Calculated properties

[r²SCAN+U+rVV10] VCl4 (P-1): CBM effective mass = 9.60 m0
[DFT-r2SCAN] In7Re(BO3)8 (P-1): formation energy per atom = -2.2 eV/atom
[DFT-HSE06] amorphous Al2O3, Re on Al's site, mean over sites (remark: this method missed its lab check; a learned potential made the glass; often inside a band): vertical trap level above the valence band edge for q = +2 → +3 = -0.66 eV, vertical charge transition level below the CBM, charge +2 to +3 = 6.12 eV, vertical trap level above the valence band edge for q = 0 → -1 = 6.09 eV, vertical charge transition level below the CBM, charge 0 to -1 = -0.59 eV
[r²SCAN+rVV10] amorphous Hf52Al48 oxide (remark: a learned potential made the glass): mass density (ρ) = 7.00 g/cm³
[DFT-r2SCAN] TiAs2O7 (C2/c), at 600 K: ω at 50% κph accumulation (100 nm grains) = 76 cm^-1, ω at 90% κph accumulation (100 nm grains) = 287 cm^-1
[PET-OMat-S (machine-learned potential)] Co3Ag2Cu (C2/m): volume per atom = 13 Å³/atom
[DFT-HSE06] EuSnBr4 (R-3m): calculated bandgap energy = 1.7 eV
[derived from AMSET without the carriers' screening of phonons (r²SCAN's bands fitted to HSE06's, with spin-orbit coupling), and from the phonons' Boltzmann equation (r²SCAN+rVV10)] ZrSnSe4 (P-3m1), temperature: 300: figure of merit zT at 900 K and optimal electron doping, with κl scaled from its 300 K value = 0.437
[revTPSS] MgAlB4 (P6/mmm), Sn substituting for Al, 1 in 4 (remark: doubtful): energy of substitution = 3.2 eV
[DFT-r2SCAN] La4Ga3 (R-3): volume-specific absorption cross-section σ_abs/V of a small sphere in H₂O (400–700 nm) = 16 μm²/μm³, volume-specific absorption cross-section σ_abs/V of a small sphere in H₂O (700–1350 nm) = 4.5 μm²/μm³
[DFT-r2SCAN] Cs2NaP3O9 (R3), (10-11) surface: surface energy = 0.2 J m-2
[DFT-HSE06] Dy2Zn(SO4)2(TeO3)2 (P-1) (remark: 4f levels left out): calculated minimum direct energy gap = 5.96 eV, calculated band gap with SOC = 5.79 eV, calculated smallest same-k valence-to-conduction gap with SOC = 5.91 eV
[DFT-r2SCAN] Hf4C3S (P6_3/mmc): lightness in the CIE L*a*b* color space = 71, CIELAB a* = 10, CIELAB b* (+ yellow, − blue) = 14, C* value in CIELAB color space = 17
[DFT-r2SCAN] MnRhB (Amm2): calculated density = 8.28 g/cm³, energy above the lowest-energy combination of other phases = 86 meV/atom, cohesive energy Ec = 5.34 eV/atom, total density of states (TDOS) at EF = 0.37 per eV per atom
[DFT-r2SCAN] ZrTiFe (Imma): volume-specific absorption cross-section σ_abs/V of a small sphere in H₂O (400–700 nm) = 14 μm²/μm³, volume-specific absorption cross-section σ_abs/V of a small sphere in H₂O (700–1350 nm) = 4.0 μm²/μm³
[r²SCAN shifted to the HSE06 gap] NaGeH (P2_1/m): calculated absorption onset relative to the band gap = 0.07 eV, threshold energy for direct absorption of 10 per micrometer = 1.83 eV, theoretical maximum power conversion efficiency of a 0.5 μm thick solar cell from direct absorption = 15.8 %
[DFT-r2SCAN] EuIr4In2Ge4 (I-42m) (remark: without LO-TO splitting): highest optical phonon frequency at Γ = 301 cm^-1
[DFT-r2SCAN] Ra2YBiO6 (Fm-3m): calculated bandgap energy = 2.6 eV
[DFT-r2SCAN] Hf4ZrRh5 (P4/mmm): DOS(EF) = 0.78 per eV per atom
[revTPSS] B8 MgTe, (11-20) surface, thickness t = 12.5 Å (remark: doubtful: it includes the strain energy of another functional's geometry): surface energy = 0.5 J m-2
[r²SCAN+U shifted to the HSE06 gap] RaLaNiRuO6 (I-4): ordinary refractive index at 589 nm = 2.62, index of refraction along c at a wavelength of 589 nm = 2.63
[r²SCAN+rVV10] RbLaIn2Br6 (R3): ab-plane hole mass = 2.3 m0, hole eff. mass (c direction) = 39 m0
[DFT-r2SCAN] Na2RuO3 (C2/m): electron effective mass at 2° from the a axis = 9.7 m0, electron effective mass along b = 30 m0, electron effective mass at 2° from the normal to the ab plane = 31 m0
[DFT-r2SCAN] CuPdPtSe4 (Imma): imaginary part of the dielectric constant due to interband transitions at 0.5 eV = 39, imaginary part of the dielectric constant due to interband transitions at 0.75 eV = 16, imaginary part of the dielectric constant due to interband transitions at 1 eV = 11, imaginary part of the dielectric constant due to interband transitions at 1.25 eV = 15, imaginary part of the dielectric constant due to interband transitions at 1.5 eV = 18, imaginary part of the dielectric constant due to interband transitions at 2 eV = 17
[DFT (LDA)] ScZn3GaSe6 (R3m) (remark: doubtful: it includes the strain energy of another functional's geometry): formation energy per atom = -0.8 eV/atom
[DFT-r2SCAN] Zn4V2O9 (P2_1): εs = 13
[DFT-r2SCAN] NiPdGa (C2/m): calculated density = 9.91 g/cm³, energy above the lowest-energy combination of other phases = 77 meV/atom, cohesive energy Ec = 4.26 eV/atom, total density of states (TDOS) at EF = 0.35 per eV per atom
[r²SCAN+rVV10] cubic beryllium selenide (111)A/hexagonal molybdenum ditelluride (0001): W_sep = 0.390 J m-2, minimum interfacial distance = 2.92 Å, interface dipole barrier = 0.617 eV
[DFT-HSE06] Hf2S (P6_3/mmc), (11-20) surface, thickness t = 6.7 Å: average DOS within approximately ±0.2 eV of the Fermi level = 0.494 states/eV per atom
[DFT-r2SCAN] V12NiPt3 (Pmmm): calculated bandgap energy = 0.0 eV
[r²SCAN+rVV10] C6H4Au2Cl6N2S2 (C2/c): volume per atom = 18 Å³/atom [lab value: volume = 18.07 Å³/atom (100 K, diffraction)]
[r²SCAN+rVV10] Bi5Sb3 (Cm): ρ × λ (worst axis) = 356 ×10⁻¹⁶ Ω m²